Within r2SCAN meta-GGA, ζ-niobium pentoxide is found to have a ΔE_f of -2.9 eV/atom. Experimentally, Nb2O5 (phase not stated) has a formation enthalpy of -1900.8 kJ/mol (298 K). Ca6PbSn2 (space group P-3m1) was studied in r2SCAN meta-GGA, where its mass density equals 3.51 g/cm³, its energy relative to competing phases equals 13 meV atom⁻¹ and its E_coh per atom equals 3.16 eV/atom. La₆Te₂SI₆ (space group No. 162) was studied in r2SCAN+rVV10, where its mass density equals 5.59 g/cm³, its E_coh per atom equals 4.64 eV/atom and its total DOS at the Fermi energy equals 0.266 per eV per atom. Within r2SCAN+rVV10, CsC₈P (space group No. 2) is found to have a mass density of 3.01 g/cm³ and an E_coh per atom of 6.64 eV/atom. LiF (space group Fm-3m) (at 10 GPa) was studied in GGA-PBE, where its mean atomic volume equals 7 Å³ per atom. In the lab, LiF (Fm-3m) at ambient pressure shows a volume of 8.17 Å³/atom (diffraction). Within HSE06 hybrid DFT, LiYTeSe (space group No. 12) is found to have a calculated E_g of 2.1 eV. Within HSE06 hybrid DFT, niobium oxide dichloride (space group No. 5) is found to have a calculated E_g of 1.8 eV. sodium sulfate (space group No. 63) was studied in GGA-PBE, where its ΔE_f equals -1.8 eV/atom. Measurements on it find a formation enthalpy of -2.0499 eV/atom (III, 298 K). CuRu₃ (space group No. 123) (on the lattice of CuAl3) was studied in GGA-PBEsol, where its basal-plane ρλ equals 4.332 10⁻¹⁶ Ω m² and its (ρλ)_c equals 9.818 10⁻¹⁶ Ω m². Within PBE+D3(BJ), an isolated sheet of indium monoselenide (space group No. 160) (2 layers) is found to have a cleaving energy of 0.3 J/m^2. rutile TiO2 (space group P42/mnm) (+3.6% biaxial strain in the (001) plane) was studied in GFN1-xTB (tight binding), where its strain energy equals 15.53 meV atom⁻¹ and its average of the two in-plane principal stresses (tension taken as positive) equals 6.882 GPa. infinite-layer SrFeO₂ (transition: Néel) was studied in PBE force theorem, where its Curie–Weiss temperature from the magnetic force theorem equals -823 K, its magnon bandwidth W (force theorem) equals 164 meV and its spin-wave velocity c from force-theorem calculations equals 64.0 km s⁻¹. Within GGA-PBE, calcium hexafluoroplatinate (space group No. 148) is found to have a magnetization M of 0.0 μB/atom. Within HSE06 hybrid DFT, Tl₂HgS₂ (space group No. 55) is found to have a calculated E_g of 1.4 eV. Within GLLB-SC, TaNbO₅ (space group No. 12) (at 4 GPa) is found to have a calculated E_g of 4.1 eV. Within r2SCAN+rVV10, Hg3Te2Br2 (space group I213) is found to have a ΔE_f of -0.4 eV/atom. Within GGA-PBE, U₂H₂Te (space group No. 139) is found to have a magnetization M of 0.7 μB/atom. Within the learned potential PET-OMATPES, at its own relaxed structure and not DFT's, GdTl₈Ge (space group No. 129) is found to have a volume after relaxation with a machine learning potential of 29.68 Å³ per atom, a MLIP formation energy (MLIP-relaxed structures) of -0.124 eV/atom and a formation energy with respect to competing phases, with relaxations and energies from the same ML interatomic potential of 63 meV atom⁻¹. barium (space group No. 229) was studied in GGA-PBEsol, where its average linear CTE at 300 K equals 18.50 ppm/°C. Experiment gives it a linear thermal expansion coefficient of 20.6 10⁻⁶/K (298 K, CRC Handbook value). ScB2CO6 (space group P1) was studied in r2SCAN meta-GGA, where its calculated E_g equals 3.5 eV. InGaAsP₃ (space group No. 156) was studied in GGA-PBEsol, where its mean atomic volume equals 22 Å³ per atom. rhodium silicide (space group No. 189) was studied in r2SCAN meta-GGA, where its mass density equals 7.10 g/cm³, its E_coh per atom equals 5.70 eV/atom and its total DOS at the Fermi energy equals 0.26 per eV per atom. Experiment gives RhSi (B20, P213) a density of 8.5 g/cm³ (X-ray density). Be₂(BO₃)(HF₂) (space group No. 155) was studied in HSE06 hybrid DFT, where its ΔE_f equals -2.6 eV/atom. MgSc₂SiO₆ (space group No. 14) was studied in HSE06 hybrid DFT, where its calculated minimum direct energy gap equals 6.63 eV.